1. CaMgSn₂S₄ in R3̄m, No. 166: HSE theoretical least direct gap 1.57 eV, theoretical band gap with spin-orbit coupling 1.48 eV
2. C₈H₇NdO₉ in P1̄, No. 2: r²SCAN+rVV10 (remark: 4f levels left out) theoretical least direct gap 4.78 eV
3. K₂MgTe₂ in Ibam, No. 72: r²SCAN+rVV10 theoretical least direct gap 3.14 eV, theoretical band gap with spin-orbit coupling 2.91 eV
4. Ti₂VS₆ in P1̄, No. 2: HSE theoretical least direct gap 0.52 eV
5. Ce₃NbO₄S₃ in Pbam, No. 55: r²SCAN theoretical least direct gap 0.40 eV
6. AgInHfTe3 in Cmcm: HSE theoretical least direct gap 0.47 eV, theoretical band gap with spin-orbit coupling 0.28 eV, theoretical least direct gap with spin-orbit coupling 0.37 eV
7. Cs₅BiO₄F₂ in Amm2, No. 38: HSE theoretical least direct gap 3.73 eV, theoretical band gap with spin-orbit coupling 3.75 eV, theoretical least direct gap with spin-orbit coupling 3.75 eV
8. ScIn₃O₆ in R3, No. 146: HSE theoretical least direct gap 3.85 eV
9. TlInI₂ in Amm2, No. 38: HSE theoretical least direct gap 1.96 eV, theoretical band gap with spin-orbit coupling 1.55 eV, theoretical least direct gap with spin-orbit coupling 1.55 eV
10. C₆H₄CrErNO₆ in P2₁2₁2₁, No. 19: HSE (remark: 4f levels left out) theoretical least direct gap 3.68 eV
11. C₁₂H₁₂Br₂N₄O₃ in P2₁, No. 4: HSE theoretical least direct gap 4.40 eV, theoretical band gap with spin-orbit coupling 4.39 eV
12. La₃MnFeS₇ in P6₃, No. 173: HSE theoretical least direct gap 2.33 eV
13. BaRhF₅ in P2₁2₁2₁, No. 19: HSE theoretical least direct gap 4.10 eV, theoretical band gap with spin-orbit coupling 4.00 eV
14. β-lithium hexafluorogallate: HSE theoretical least direct gap 9.14 eV, theoretical band gap with spin-orbit coupling 9.14 eV
15. HgCrBr3 in R-3: HSE theoretical least direct gap 0.91 eV, theoretical band gap with spin-orbit coupling 0.81 eV
16. chalcopyrite silver aluminium selenide in I4̄2d, No. 122: HSE theoretical least direct gap 2.31 eV, theoretical band gap with spin-orbit coupling 2.27 eV; vs expt.: band gap 2.55 eV, band gap 2.55 eV (chalcopyrite)
17. monoclinic thallium gallium diselenide, after r2SCAN+rVV10 structural relaxation: DD-r²SCANH with spin-orbit coupling theoretical least direct gap 2.00 eV
18. WMoTeSe3 in Pmn21: HSE theoretical least direct gap 1.47 eV
19. Cs₃NaAg₂Bi₂ in Pm, No. 6: HSE theoretical least direct gap 1.27 eV, theoretical band gap with spin-orbit coupling 0.80 eV, theoretical least direct gap with spin-orbit coupling 0.99 eV
20. CsAlSe₂ in C2/c, No. 15: HSE theoretical least direct gap 3.91 eV, theoretical band gap with spin-orbit coupling 3.88 eV
21. Rb2PtH4 in P42/mnm: r²SCAN theoretical least direct gap 3.64 eV, theoretical band gap with spin-orbit coupling 3.30 eV
22. NiInNbSe₃ in P2₁/m, No. 11: HSE theoretical least direct gap 0.15 eV, theoretical band gap with spin-orbit coupling 0.05 eV, theoretical least direct gap with spin-orbit coupling 0.14 eV
23. KTlCoCl4 in P21/m: HSE theoretical least direct gap 4.29 eV, theoretical band gap with spin-orbit coupling 4.25 eV
24. Ca₂BiIrO₈ in Cmmm, No. 65: HSE theoretical least direct gap 1.53 eV, theoretical band gap with spin-orbit coupling 1.26 eV, theoretical least direct gap with spin-orbit coupling 1.44 eV
25. RaFeN₃ in Cmcm, No. 63: HSE theoretical least direct gap 1.84 eV, theoretical band gap with spin-orbit coupling 1.80 eV
26. InIrS₃ in I4₁/amd, No. 141: HSE theoretical least direct gap 1.73 eV
27. K₂CaSnSe₄ in I4̄2m, No. 121: HSE theoretical least direct gap 2.95 eV, theoretical band gap with spin-orbit coupling 2.81 eV, theoretical least direct gap with spin-orbit coupling 2.81 eV
28. Ba4Fe2PtO10 in Cmce: HSE theoretical least direct gap 0.94 eV
29. Bi₅Fe₂O₁₂ in P1, No. 1: r²SCANh theoretical least direct gap 1.53 eV, density 8.63 g/cm³, energy above competing phases 59 meV/atom
30. KIn(TeO₃)₂ in Pnma, No. 62: RPBE theoretical least direct gap 2.88 eV
31. Rb₄Mg₃F₁₀ in I4/mmm, No. 139: HSE theoretical least direct gap 9.02 eV, theoretical band gap with spin-orbit coupling 8.89 eV
32. Cs2CdGeSe4 in Pca21: HSE theoretical least direct gap 2.46 eV